First-principles data

RuAs in Pnma by r2SCAN+rVV10 => magnetic moment per atom 0.00 μB per atom
BiPd5 in #189 by r2SCAN meta-GGA => volume 16.4 Å³/atom
Y2NiSb2 in P-4m2 by r2SCAN+rVV10 => mass density 6.52 g/cm^3, energy of cohesion 4.98 eV per atom, density of states at the Fermi energy 0.161 per eV per atom
CaPtSb in #62 by r2SCAN meta-GGA => α_sol (flat surface) 53 %, Q_LSP (−ε′/ε″) at 633 nm 0.00, reflectance at 633 nm 35 %, T_vis (daylight, 10 nm thick film) 38 %, reflectance difference between polarizations at 633 nm 11 points, second-highest principal plasma energy divided by the highest 0.77
Ta4BC3 in Cmcm by r2SCAN+rVV10 => formation energy from the elements -0.76 eV per atom
hcp Cd in #194 by GGA-PBEsol => theoretical energy gap 0.00 eV [observed: band gap 0 eV (a metal, no gap)]
Ba2O6SnTi in #123 by HSE06 hybrid DFT => theoretical direct band gap 4.095 eV
NaCN in Imm2 by r2SCAN meta-GGA => theoretical energy gap 5.93 eV
Al3AsP2 in #156 by GFN1-xTB (tight binding) => volume 21.5 Å³/atom
MgTe incorporating 17% ZnTe and 10^15.6 nitrogen atoms per cm³, grown at 700 °C with anion share 0.7 under a hydrogen pressure of 10^0 bar and subsequently heat-treated at 600 °C by VASP (PBEsol) => log10 p (cm^-3) 15.61, supersaturation in energy terms -0.211 eV
LiGaO2 in I41/amd by r2SCAN meta-GGA => mass density 5.214 g/cm^3, mean nearest-neighbour (NN) spacing 1.971 angstrom, a-axis lattice constant 4.034 angstrom, c 8.508 angstrom, avg. NN distance at the Ga site (6 neighbors) 2.001 angstrom [observed: LiGaO2 (phase not stated): density 4187 kg/m³, or 4.187 g/cm³ (single crystal, orthorhombic 2mm)]
Cu2Mn3O8 in C2/m, double counting: following, kelvin: 600 by PBEsol+DMFT at 600 K => share of the density of states projected onto magnetic ions at the poorer gap edge in dynamical mean-field theory (0 if there is no gap or a wide band sets it) 43 %